Calculated properties

1. scheelite-type BaMoO4 in #88: BLYP formation energy from the elements -2.8 eV atom⁻¹; vs experiment: formation enthalpy -1547 kJ/mol, or -2.673 eV/atom (powder, 298.15 K, solution calorimetry)
2. Ba3Lu2OsO9 in #164: r²SCAN formation energy from the elements -2.9 eV atom⁻¹
3. GaNbWS5 in #143: r²SCAN+rVV10 atomic volume 20 Å³ per atom
4. ZnAlSbTe in #160: Boltzmann equation in r²SCAN ratio of coherence conductivity κ_c to total lattice thermal conductivity κ_L at 300 K (BTE with the r2SCAN functional) 0.26 %, ratio of κ_L in the most conductive direction to that in the least conductive at 300 K (Boltzmann transport, r²SCAN) 1.12, minimum principal component of κ_ph(300 K) from the BTE at the r²SCAN level 14.38 W/(m K), mean ratio of phonon line width to phonon frequency at 300 K (DFT-BTE, r2SCAN) 0.66 %, average lattice thermal conductivity at 300 K from the Boltzmann transport equation with r2SCAN 15.53 W/(m K)
5. In4N2PAs in #156: SCAN density of states within about 0.2 eV of the Fermi energy 0.090 states/eV per atom
6. Na3CrNp2S6 in #12: r²SCAN J_s 0.48 T
7. Na3BN2 in P21/c: r²SCAN centroid of the Na-projected phonon DOS 194 cm^-1, centroid of the B-projected phonon DOS 770 cm^-1, centroid of the N-projected phonon DOS 477 cm^-1
8. SrIr2PdGa4 in #166: r²SCAN computed band-gap energy 0.0 eV
9. Ca7In2Ga in #15: r²SCAN magnetic moment 0.1 Bohr magnetons per atom
10. Ho2PtGa8 in #123: r²SCAN formation energy from the elements -0.6 eV atom⁻¹
11. rock-salt TiC in #225, Cl on the C site, site fraction 1/27: r²SCAN+D3(BJ)-ATM density of states within about 0.4 eV of the Fermi energy 0.182 states/eV per atom
12. Sc2Se3 in #70, As on the Se site, Wyck. 32h, x/a = 0.12, y/b = 0.37, z/c = 0.21, allowed chemical potentials that minimize the defect's E_f: r²SCAN with HSE06 band edges (remark: further charges may be stable) defect formation energy ΔH_D,q (q = +3, E_F = E_V) 1.44 eV, defect formation energy ΔH_D,q (q = +2, E_F = E_V) 1.52 eV, defect formation energy ΔH_D,q (q = +1, E_F = E_V) 1.64 eV, defect formation energy ΔH_D,q (q = 0, E_F = E_V) 1.37 eV, defect formation energy ΔH_D,q (q = -1, E_F = E_V) 1.74 eV
13. amorphous As15Ge7Se78: r²SCAN+rVV10 (remark: a learned potential made the glass; this method failed its lab check; its conductivities tend to be low) Allen-Feldman thermal conductivity at 100 K 0.124 W/(m K), Allen-Feldman thermal conductivity at 150 K 0.131 W/(m K), Allen-Feldman thermal conductivity at 200 K 0.134 W/(m K), Allen-Feldman thermal conductivity at 250 K 0.135 W/(m K), Allen-Feldman thermal conductivity at 400 K 0.137 W/(m K), Allen-Feldman thermal conductivity at 500 K 0.137 W/(m K)
14. Bi2GeS4 in #166: r²SCAN with spin–orbit coupling (remark: The undoped crystal's own electrons and holes change the coefficient by 10 μV/K or more up to 10¹⁸ per cm³ at 600 K and up to 10¹⁹ at 900 K, and the second set's often at heavier doping and lower temperature too. Those values hang on the gap, and on giving electrons and holes the same relaxation time. r2SCAN usually makes a gap too narrow. HSE06 gives these bands a gap of 0.73 eV) thermopower S (undoped, a direction, 300 K) -361 uV/K, thermopower S (undoped, a direction, 600 K) -143 uV/K, thermopower S (undoped, a direction, 900 K) -84 uV/K, intrinsic S_cc(300 K) 732 uV/K, intrinsic S_cc(600 K) 557 uV/K, intrinsic S_cc(900 K) 469 uV/K
15. ZnO(10-10)–ErGa2 interface: r²SCAN with HSE06 band edges (remark: this method failed its lab check; 4f levels left out) φ_Bn -0.28 eV, φ_Bp 2.78 eV
16. BaGe2O5 in #64, 600 K: r²SCAN median group velocity v_g of the heat carriers in the direction of maximum thermal conductivity 2.2 km/s, median relaxation time of heat-carrying phonons along the highest-κ direction 2.9 ps